Computed values

| compound | space group | system | method | remark | result | experimental value |
|---|---|---|---|---|---|---|
| Ca2HfPt7As3 | I-4m2 | - | r²SCAN | - | Hf 5d PDOS per atom integrated over occupied states 2.9; occupied Hf 5d band centre relative to EF -4.19 eV; Pt 5d PDOS per atom integrated over occupied states 9.0; occupied Pt 5d band centre relative to EF -3.89 eV; As 4s PDOS per atom integrated over occupied states 1.7; occupied As 4s band centre relative to EF -12.28 eV | - |
| copper niobium sulfide | P-43m | on the lattice of Cu3VS4 | G0W0+BSE | - | binding energy of the lowest zero-momentum exciton 0.378 eV; photon energy of the first optically allowed exciton resonance 2.945 eV; refractive index n at 589 nm with electron-hole interaction 2.929 | - |
| SrCr2O4 | Pnma | - | r2SCAN+U | - | electron effective mass for density of states calculations 2.5 mₑ; 300 K effective density of conduction-band states NC 9.9e+19 cm^-3; gap to the next-higher conduction band in the same spin channel 0.16 eV; hole effective mass mh* 6.3 mₑ; valence-band density-of-states effective mass 6.2 mₑ; Nv at 300 K 3.8e+20 cm^-3 | - |
| ErMn2Si2 | I4/mmm | - | r²SCAN | - | formation enthalpy -0.54 eV/atom | - |
| Zr2CoNi | P21/m | -1% biaxial strain in the (001) plane | HSE06 | - | calculated bandgap energy 0.00 eV | - |
| UPd2Al3 | P6/mmm | (20-21) surface | r²SCAN | - | electron work function 3.88 eV | - |
| SrYO(BO3) | Pnma | - | r²SCAN | - | vibrational Helmholtz energy A_vib at 50 K 80 meV/atom; vibrational Helmholtz energy A_vib at 100 K 79 meV/atom; vibrational Helmholtz energy A_vib at 200 K 69 meV/atom; vibrational Helmholtz energy A_vib at 298 K 53 meV/atom; vibrational Helmholtz energy A_vib at 600 K -30 meV/atom; vibrational Helmholtz energy A_vib at 1000 K -194 meV/atom | - |
| Al2BiAs | I-42d | - | r2SCAN+rVV10 | - | average Al Bader charge 1.85 e; average Bi Bader charge -1.65 e; average As Bader charge -2.06 e | - |
| LaMgMnSi2 | I-4m2 | - | r²SCAN | - | μ_0M_s 0.42 T; Fermi-level spin polarization -28 % | - |
| CsAu2F7 | C2/c | F vacancy, site 8f at 0.13 0.03 0.05, in the growth that favours it most | r2SCAN with HSE06 band edges | - | formation energy E_f of the defect with charge +1 for a Fermi level at the top of the valence band -0.73 eV; formation energy E_f of the defect with charge 0 for a Fermi level at the top of the valence band 0.97 eV; formation energy E_f of the defect with charge -1 for a Fermi level at the top of the valence band 4.13 eV | - |
| Mn(H2PO4)2·2H2O | P21/c | (100) surface, ending in 2 H (out of H2O) over half a plane of O, H, O (out of H2O) and HO2 | r2SCAN+U+rVV10 | - | E_surf 0.36 J/m2 | - |
| filled skutterudite LaOs4Sb12 | - | - | optB88-vdW | - | a-axis lattice constant 9.443 Å | a = 9.308 Å |
| ScSbTe3 | R-3 | (0001) surface | r2SCAN+D4 | - | E_surf 0.22 J/m2 | - |
| BiAsS3 | Pnma | - | r2SCAN+rVV10 | - | powder d_eff 0.00 pm/V; max. d_SHG (all polarizations parallel) 0.00 pm/V | - |
| MnCo2 | Cmmm | - | r²SCAN | - | optical reflectivity R at 450 nm 51 %; optical reflectivity R at 550 nm 53 %; optical reflectivity R at 633 nm 58 %; optical reflectivity R at 650 nm 59 % | - |
| CuGaCl4 | P-42c | - | r²SCAN | - | low-frequency dielectric constant 5.0 | - |
| rubidium tetraperoxotantalate | I-42m | free carriers (electrons) | r2SCAN+SOC | - | Seebeck coefficient (1e+18 cm⁻³ doping, 600 K) -709 μV K⁻¹; Seebeck coefficient (1e+19 cm⁻³ doping, 600 K) -511 μV K⁻¹; Seebeck coefficient (1e+20 cm⁻³ doping, 600 K) -315 μV K⁻¹; Seebeck coefficient (1e+21 cm⁻³ doping, 600 K) -137 μV K⁻¹ | - |
| CsNdS2 | R-3m | free carriers (electrons) | HSE06 | - | maximum S²σ/τ at 300 K 11 ×10¹⁰ W/(m K² s); maximum S²σ/τ at 600 K 31 ×10¹⁰ W/(m K² s); maximum S²σ/τ at 900 K 54 ×10¹⁰ W/(m K² s) | - |
| MgIn2Se2S2 | C2 | - | MS2 | - | electron band mass 0.20 mₑ | - |
| Bi2SSe2 | R3m | 2D slab, 3 layers | HSE06+D3 | doubtful | conduction band minimum below the vacuum level 5.87 eV | - |
| CaYCu2Ga4 | Amm2 | - | r²SCAN | - | elastic stiffness constant C11 150 GPa; elastic stiffness constant C12 72.9 GPa; elastic stiffness constant C13 25.4 GPa; elastic stiffness constant C22 144 GPa; elastic stiffness constant C23 57.9 GPa; elastic stiffness constant C33 136 GPa | - |
| TaNb12Al3 | Pmmm | - | r²SCAN | - | optical reflectivity R at 450 nm 58 %; optical reflectivity R at 550 nm 61 %; optical reflectivity R at 633 nm 63 %; optical reflectivity R at 650 nm 63 % | - |
| Gd2MgO4 | P-3m1 | - | r²SCAN | - | density 7.09 g/cm3; signed distance to the hull of all other phases (positive above) 73 meV/atom; E_coh 6.45 eV/atom | - |
| Ni6Zn5Ge | Immm | - | r²SCAN | - | interband contribution to ε2 at 0.5 eV 70; interband contribution to ε2 at 0.75 eV 28; interband contribution to ε2 at 1 eV 18; interband contribution to ε2 at 1.25 eV 16; interband contribution to ε2 at 1.5 eV 18; interband contribution to ε2 at 2 eV 13 | - |
| Ca7NiIr2O12 | R32 | - | HSE06 | - | calculated bandgap energy 1.28 eV | - |
| Cd31SnSe24S8 | Cm | - | HSEsol | - | calculated bandgap energy 0.93 eV | - |
| Mn2Zn11 | I-43m | - | r²SCAN | - | mean atomic volume 14.2 A^3/atom | - |
| Ca2HgCuP2 | P-6m2 | - | r2SCAN+SOC | - | formation enthalpy -0.71 eV/atom | - |
| iron(II) ultraphosphate | P-1 | - | r2SCAN+U | - | electron effective mass for density of states calculations 0.52 mₑ; 300 K effective density of conduction-band states NC 9.5e+18 cm^-3; gap to the next-higher conduction band in the same spin channel 0.15 eV; absolute energy difference between the majority- and minority-spin conduction band edges 0.01 eV; valence-band density-of-states effective mass 20 mₑ; Nv at 300 K 2.2e+21 cm^-3 | - |
| NiGeO2 | P1 | - | r2SCAN+U | - | formation enthalpy -1.08 eV/atom | - |
| lanthanum diselenide | P4/nmm | no spin | r2SCAN+rVV10 | - | mean atomic volume 25.6 A^3/atom | - |
| gallium mononitride | - | - | HSE06 | - | a-axis lattice thermal conductivity at 300 K (BTE, HSE06) 237.08 W/m·K; HSE06-BTE κl ∥ b at 300 K 237.08 W/m·K; c-axis lattice thermal conductivity at 300 K from the Boltzmann transport equation with HSE06 231.88 W/m·K; mean free path above which phonons carry half of the heat at 300 K (Boltzmann transport, HSE06) 352.6 nm; direction-averaged LTC in the isotopically pure limit at 300 K (phonon BTE at the HSE06 level) 319.98 W/m·K; proportion of heat-carrying phonon scattering due to 4-phonon interactions at 300 K (Peierls-Boltzmann equation, HSE06 hybrid functional) 5.5 % | thermal conductivity 2 W/(cm K), or 200 W/(m K) (single crystal, 1e+18 carriers per cm³, in the basal plane, 298 K, n-type, laser flash), thermal conductivity 2 W/(cm K) (single crystal, 1e+18 carriers per cm³, along c, 298 K, n-type, laser flash) |